At the r2SCAN meta-GGA level, RuSc6Te2 (space group P-62m) shows an ε″ (interband, 0.5 eV) of 63, an ε″ (interband, 0.75 eV) of 39, an ε″ (interband, 1 eV) of 31, an ε″ (interband, 1.25 eV) of 26, an ε″ (interband, 1.5 eV) of 23 and an ε″ (interband, 2 eV) of 13.
According to r2SCAN meta-GGA, Ni6CoFe5 (space group Immm) (in the Fe5CoPt6 lattice) has an average nearest-neighbor distance ⟨d_NN⟩ of 2.641 Å and an average distance from the Ni site to its 12 nearest neighbors of 2.696 Å.
At the r2SCAN meta-GGA level, Y3CuGeS7 (space group P63) shows a nearest-neighbour Ge–S distance of 2.19 Å, a nearest-neighbour Cu–S distance of 2.22 Å and a nearest-neighbour Y–S distance of 2.74 Å.
According to r²SCAN with HSE06 band edges, Y3LaO6 (space group C2) (remark: only lower bounds) has a p-type pinning energy E_pin(p) − E_VBM of 0.64 eV and an n-type Fermi-level limit below the conduction band edge of 0.04 eV.
According to r²SCAN+rVV10, HfGaKCl6 (space group P-31c) has an energy above hull (E_hull) of 72 meV atom⁻¹, a cohesive energy E_c of 3.96 eV/atom, a theoretical density of 3.16 g/cc and an E_form (SOC) of -1.902 eV/atom.
According to r²SCAN+U+rVV10, Fe2AgKBr8 (space group P-3) has an energy above hull (E_hull) of 21 meV atom⁻¹ and a theoretical density of 4.06 g/cc.
At the r²SCAN+rVV10 level, BaK6Cl8 (space group Fm-3m) shows an energy above hull (E_hull) of 50 meV atom⁻¹, a cohesive energy E_c of 3.60 eV/atom and a theoretical density of 2.19 g/cc.
According to r2SCAN meta-GGA, the Pt2Si/GaSb(110) contact has a γ_int of 0.58 J m-2.
At the r2SCAN meta-GGA level, Sr2ErNpN4 (space group P2/m) shows an electron density-of-states effective mass of 0.56 mₑ, an effective density of states in the conduction band at 300 K of 1.1e+19 cm⁻³, an energy of the next same-spin conduction band above the lowest conduction band of 0.30 eV, an effective mass of holes of 2.0 mₑ, a hole DOS effective mass of 3.7 mₑ and a valence band effective density of states N_v at 300 K of 1.8e+20 cm⁻³.
According to r²SCAN+rVV10, C14H14Cl2CuN2O2 (space group P-1) has a C11 of 31.7 GPa, a C12 of 8.3 GPa, a C13 of 11.7 GPa, a C22 of 15.1 GPa, a C23 of 10.7 GPa and a C33 of 26.3 GPa.
At the r²SCAN shifted to the HSE06 gap + SOC level, NpZnKO5 (space group C2/c) shows a calculated offset of the absorption onset above the band gap of 0.12 eV, a direct-transition absorption onset at α = 10 × 10⁴ cm⁻¹ of 3.75 eV, an optical absorption coefficient for vertical transitions at a wavelength of 589 nm of 0.00 per μm and a η_max of an ideal 0.5 μm thick solar cell (direct transitions only) of 9.6 %.
At the r²SCAN+U+rVV10 level, CsMn2PuCl8 (space group R-3) shows an energy above hull (E_hull) of 94 meV atom⁻¹, a theoretical density of 3.72 g/cc and an E_form (SOC) of -1.940 eV/atom.
According to r2SCAN meta-GGA, a neutral vacant Zn site in Zn11Ir2 (space group I-43m) (Wyckoff 8c, x = 0.39, y = 0.39, z = 0.39, zinc-rich) has a defect formation energy of 0.89 eV.
According to r²SCAN, from the Fermi surface, scandium polonide (space group P63/mmc) has a ⟨ω_p⟩ of 2.40 eV.
At the r2SCAN meta-GGA level, trirutile magnesium tantalate shows a V/N of 11.4 Å³ per atom. In the lab, MgTa2O6 (P42/mnm) shows a volume of 11.38 Å³/atom (diffraction).
At the r²SCAN shifted to the HSE06 gap level, magnesium phosphide (space group P42/nmc) shows a refractive index n (λ → ∞) of 2.56, a high-frequency dielectric constant ε_∞ of 6.53, a refractive index at 589 nm of 2.77, a long-wavelength Δn of 0.009, a birefringence (λ = 589 nm) of 0.016 and a direct-transition absorption onset at α = 1 × 10⁴ cm⁻¹ of 2.99 eV.
At the HSE06 + SOC level, In0.9375Ga0.0625As/GaAs0.3125Sb0.6875 on InP(110) shows a ΔE_c (second layer relative to the first layer) of 0.711 eV, a ΔE_v (first layer relative to the second layer) of -0.412 eV, a calculated E_g(first layer) of 0.394 eV and a calculated E_g(second layer) of 0.693 eV.
According to r2SCAN meta-GGA, Nb3Sb2Te5 (space group I-43m) (at 600 K) has a cubic-to-harmonic force ratio in percent at classical thermal displacements of 17, a four-phonon share of heat-carrying phonon scattering in per cent of 3 and a percentage contribution of tunneling to thermal conductivity of 5.
According to vdW-DF-cx, tin sesquioxide (space group R-3) has a formation enthalpy of -1.55 eV/atom.
At the r2SCAN meta-GGA level, InHg2RbF8 (space group P-1) shows an unsigned quadrupole coupling constant (QCC) of In of 229 MHz and a highest In NQR frequency of 37.2 MHz.
According to r2SCAN meta-GGA, IrCrO4 (space group I41md) has a V/N of 10.1 Å³ per atom.
According to r2SCAN meta-GGA, potassium tetraperoxoniobate (space group I-42m) has an average Bader volume of K of 19.0 Å³, an average Bader volume of Nb of 8.9 Å³ and an average Bader volume of O of 14.2 Å³.
According to HSE06 + SOC, electrons in the conduction band of ZnHgO2 (space group R-3m) has a maximum power factor per unit relaxation time (PF/τ) at 300 K of 17 ×10¹⁰ W/(m K² s), a maximum power factor per unit relaxation time (PF/τ) at 600 K of 49 ×10¹⁰ W/(m K² s) and a maximum power factor per unit relaxation time (PF/τ) at 900 K of 86 ×10¹⁰ W/(m K² s).
At the r2SCAN meta-GGA level, Ga2Cu2SeS3 (space group C2) shows a barycentre of the filled part of the Se 4p band referenced to the valence band edge E_v of -3.76 eV, a per-atom electron population of the occupied S(3p) states of 4.7 and a barycentre of the filled part of the S 3p band referenced to the valence band edge E_v of -4.38 eV.